HSE06 hybrid DFT run on NaBiIn4S8 (R3m, no. 160) finished: theoretical minimum direct energy gap = 1.50 eV, theoretical band gap in the presence of spin-orbit coupling = 0.64 eV, theoretical lowest direct bandgap including spin-orbit interaction = 1.50 eV
r2SCAN+rVV10 run on Ca5Al2Sb6 (Pbam, no. 55) finished: theoretical minimum direct energy gap = 0.37 eV, theoretical band gap in the presence of spin-orbit coupling = 0.31 eV; vs measured: optical gap = 0.65 eV (Ca5Ga2As6 type, optical absorption)
r2SCAN+U run on fresnoite-type K2V3O8 finished: theoretical minimum direct energy gap = 1.68 eV; vs measured: optical gap = 0.5 eV (in the basal plane, ab-plane reflectance with Kramers-Kronig analysis)
HSE06 hybrid DFT run on C8H18BrNO2SZn (P-1, no. 2) finished: theoretical minimum direct energy gap = 5.56 eV, theoretical band gap in the presence of spin-orbit coupling = 5.55 eV
HSE06 hybrid DFT run on SrCrF5 (P2_12_12_1, no. 19) finished: theoretical minimum direct energy gap = 5.83 eV
HSE06 hybrid DFT run on C6H12N2O8S2 (P-1) finished: theoretical minimum direct energy gap = 5.47 eV, theoretical band gap in the presence of spin-orbit coupling = 5.47 eV
HSE06 hybrid DFT run on ThCN (C2/m, no. 12) finished: theoretical minimum direct energy gap = 2.91 eV, theoretical band gap in the presence of spin-orbit coupling = 2.30 eV, theoretical lowest direct bandgap including spin-orbit interaction = 2.91 eV
r2SCAN meta-GGA run on AmTa2O7 (C2/m, no. 12) finished: theoretical minimum direct energy gap = 0.46 eV, theoretical band gap in the presence of spin-orbit coupling = 0.39 eV
HSE06 hybrid DFT run on C14H10BrF3O4 (P-1, no. 2) finished: theoretical minimum direct energy gap = 3.57 eV, theoretical band gap in the presence of spin-orbit coupling = 3.56 eV
r2SCAN meta-GGA run on lithium disilicate (Li2Si2O5) (Ccc2, no. 37) finished: theoretical minimum direct energy gap = 6.05 eV
HSE06 hybrid DFT run on SrCuScTe2S (Cmcm, no. 63) finished: theoretical minimum direct energy gap = 1.51 eV, theoretical band gap in the presence of spin-orbit coupling = 0.91 eV, theoretical lowest direct bandgap including spin-orbit interaction = 1.36 eV
HSE06 hybrid DFT run on Na2ZnPd2O6 (C2/m) finished: theoretical minimum direct energy gap = 3.11 eV, theoretical band gap in the presence of spin-orbit coupling = 3.04 eV
HSE06 hybrid DFT run on Li3LaP2 (P-3m1, no. 164) finished: theoretical minimum direct energy gap = 1.45 eV, theoretical band gap in the presence of spin-orbit coupling = 1.01 eV
HSE06 hybrid DFT run on NiP3O9 (Pccn, no. 56) finished: theoretical minimum direct energy gap = 1.96 eV
HSE06 hybrid DFT run on La3Al2TiO9 (C2/m, no. 12) finished: theoretical minimum direct energy gap = 1.40 eV
HSE06 hybrid DFT run on ScZrTaO6 (P4_2nm, no. 102) finished: theoretical minimum direct energy gap = 5.08 eV, theoretical band gap in the presence of spin-orbit coupling = 4.90 eV, theoretical lowest direct bandgap including spin-orbit interaction = 5.00 eV
HSE06 hybrid DFT run on CoScTe (F-43m) finished: theoretical minimum direct energy gap = 1.71 eV
HSE06 hybrid DFT run on C9H6N2O2S (P-1, no. 2) finished: theoretical minimum direct energy gap = 2.97 eV, theoretical band gap in the presence of spin-orbit coupling = 2.97 eV
r2SCAN meta-GGA run on Li2ReH9 (Cm, no. 8) finished: theoretical minimum direct energy gap = 5.07 eV, theoretical band gap in the presence of spin-orbit coupling = 4.89 eV
HSE06 hybrid DFT run on KCuThSe2S (Cmcm) finished: theoretical minimum direct energy gap = 2.64 eV, theoretical band gap in the presence of spin-orbit coupling = 2.51 eV, theoretical lowest direct bandgap including spin-orbit interaction = 2.64 eV
r2SCAN meta-GGA run on Ba5B4O10F2 (C2/c, no. 15) finished: theoretical minimum direct energy gap = 5.31 eV
r2SCAN meta-GGA run on Rb2TcO4 (Pnma) finished: theoretical minimum direct energy gap = 0.12 eV
HSE06 hybrid DFT run on CsPu(SO4)2 (P-1, no. 2) finished: theoretical minimum direct energy gap = 3.79 eV
HSE06 hybrid DFT run on C10H12N2O5 (P2_1, no. 4) finished: theoretical minimum direct energy gap = 4.70 eV, theoretical band gap in the presence of spin-orbit coupling = 4.65 eV